DFT results

CuRu2O6 (space group P42/mnm)
functional: DFT-r2SCAN
Δa/a_0 in percent at a ΔV/V_0 of 1%: 0.46
% change in c per 1% change in cell volume: 0.08

löllingite-type ruthenium diarsenide
functional: r2SCAN+D3
volume per atom: 17 Å³ per atom
lab value: volume = 16.61 Å³/atom (diffraction)